At the PBEsol+SOC level, Ce2 N2 Se1 (space group P3̄m1, trigonal) (-3% biaxial strain in the (0001) plane) (remark: without LO-TO splitting) shows a highest Γ-point phonon frequency of 449 cm⁻¹.

According to r²SCAN, normal spinel CuGa₂O₄ (remark: without LO-TO splitting) has a highest Γ-point phonon frequency of 683 cm⁻¹.

According to PBEsol, ordered Rb₀.₅K₀.₅F (space group R3̄m, rhombohedral) (remark: without LO-TO splitting) has a highest Γ-point phonon frequency of 250 cm⁻¹.

According to r2SCAN+rVV10, Sb2Si3O9 (space group P63/m) (remark: without LO-TO splitting) has a highest Γ-point phonon frequency of 1085 cm⁻¹.

At the PET-OMat-S (machine-learned potential) level, Cu4 Sb1 Sn1 (space group P4/mmm, tetragonal) (remark: without LO-TO splitting) shows a highest Γ-point phonon frequency of 199 cm⁻¹.

At the HISS level, Mo4 Nb1 Si1 (space group Amm2, orthorhombic) (+2% uniaxial strain along [001]) (remark: without LO-TO splitting) shows a highest Γ-point phonon frequency of 345 cm⁻¹.

At the PBEsol level, NaSrAlH6 (space group F-43m) (remark: without LO-TO splitting) shows a highest Γ-point phonon frequency of 1508 cm⁻¹.

At the PBEsol level, Ba3 Fe1 Nb2 O9 (space group P3̄m1, trigonal) (remark: without LO-TO splitting) shows a highest Γ-point phonon frequency of 735 cm⁻¹.

At the r²SCAN level, Mg2Zn2S3Te (space group P3m1) (remark: without LO-TO splitting) shows a highest Γ-point phonon frequency of 402 cm⁻¹.

At the PET-MAD-S 1.6 (machine-learned potential) level, ordered In₀.₆Ga₀.₄As₀.₄Sb₀.₆ (space group C2, monoclinic) (remark: without LO-TO splitting) shows a highest Γ-point phonon frequency of 233 cm⁻¹.

At the rVV10 level, C18H8N4O2 (space group P21/c) (at 2 GPa) (remark: without LO-TO splitting) shows a highest Γ-point phonon frequency of 3156 cm⁻¹.

According to vdW-DF3-opt2, B1 N1 (space group Fmm2, orthorhombic) (remark: without LO-TO splitting) has a highest Γ-point phonon frequency of 1351 cm⁻¹. In experiments on B1 N1 (hexagonal layered (h-B1 N1), P63/mmc), the highest zone-centre phonon is 1365 cm⁻¹ (powder, Raman spectroscopy).

According to r²SCAN, Ge1 La1 Na1 O4 (space group P4/nmm, tetragonal) (on the lattice of NaLaHfO4) (remark: without LO-TO splitting) has a highest Γ-point phonon frequency of 784 cm⁻¹.

At the r²SCAN level, GdTa3O9 (space group P21/m) (remark: has imaginary modes; without LO-TO splitting) shows a highest Γ-point phonon frequency of 961 cm⁻¹.

According to PBEsol, Li1 Se2 Yb1 (space group R3̄m, rhombohedral) (remark: without LO-TO splitting) has a highest Γ-point phonon frequency of 258 cm⁻¹.

According to r2SCAN+U, melilite-type Ba₂CoGe₂O₇ (remark: without LO-TO splitting) has a highest Γ-point phonon frequency of 838 cm⁻¹.

According to r2SCAN+rVV10, Bi2 Br7 Rb1 (space group P1̄, triclinic) (remark: without LO-TO splitting) has a highest Γ-point phonon frequency of 198 cm⁻¹.

According to r²SCAN, Al4 Cu1 Ga1 Se8 (space group P4̄2m, tetragonal) (remark: without LO-TO splitting) has a highest Γ-point phonon frequency of 423 cm⁻¹.

According to SevenNet-l3i5 (machine-learned potential), Ge2 Nb1 W2 (space group P4/mbm, tetragonal) (remark: without LO-TO splitting) has a highest Γ-point phonon frequency of 246 cm⁻¹.

At the PET-OMAD-S (machine-learned potential) level, ordered Ga₀.₂Al₀.₈As (space group I4̄m2, tetragonal) (remark: without LO-TO splitting) shows a highest Γ-point phonon frequency of 385 cm⁻¹.

According to r²SCAN, Bi2 La3 S1 (space group Immm, orthorhombic) (remark: without LO-TO splitting) has a highest Γ-point phonon frequency of 197 cm⁻¹.

At the PET-OMat-S (machine-learned potential) level, ordered AuAl₀.₅In₀.₅O₂ (space group R3̄m, rhombohedral) (remark: without LO-TO splitting) shows a highest Γ-point phonon frequency of 660 cm⁻¹.

At the r²SCAN level, Cu1 Ni1 Zr4 (space group Cmmm, orthorhombic) (remark: without LO-TO splitting) shows a highest Γ-point phonon frequency of 223 cm⁻¹.

At the r²SCAN level, Mn1 U2 (space group P6/mmm, hexagonal) (remark: doubtful; without LO-TO splitting) shows a highest Γ-point phonon frequency of 218 cm⁻¹.

At the r²SCAN level, Al1 Fe4 Sn2 V1 (space group R3̄m, rhombohedral) (remark: without LO-TO splitting) shows a highest Γ-point phonon frequency of 307 cm⁻¹.

According to r²SCAN, Al1 As1 Ga1 N1 (space group P4̄m2, tetragonal) (on the lattice of GaAlNP) (remark: without LO-TO splitting) has a highest Γ-point phonon frequency of 597 cm⁻¹.

At the PET-OMat-S (machine-learned potential) level, Co3 Cu1 Ni2 (space group Amm2, orthorhombic) (remark: without LO-TO splitting) shows a highest Γ-point phonon frequency of 289 cm⁻¹.

According to PET-OMAD-S (machine-learned potential), Al1 Be1 Ga1 Se4 (space group I4̄, tetragonal) (-0.8% biaxial strain in the (001) plane) (remark: without LO-TO splitting) has a highest Γ-point phonon frequency of 489 cm⁻¹.

At the MACE-MPA-0 (machine-learned potential) level, LaFeN2 (space group P3121) (remark: without LO-TO splitting) shows a highest Γ-point phonon frequency of 619 cm⁻¹.

At the r²SCAN level, Cs2 Ge3 Hf1 O9 (space group P6₃/m, hexagonal) (remark: without LO-TO splitting) shows a highest Γ-point phonon frequency of 961 cm⁻¹.

According to BEEF-vdW, Bi2 In2 Se5 (space group P3̄m1, trigonal) (-3% biaxial strain in the (0001) plane) (remark: without LO-TO splitting) has a highest Γ-point phonon frequency of 173 cm⁻¹.

At the r²SCAN level, ScCuSi (space group P-62m) (remark: without LO-TO splitting) shows a highest Γ-point phonon frequency of 383 cm⁻¹.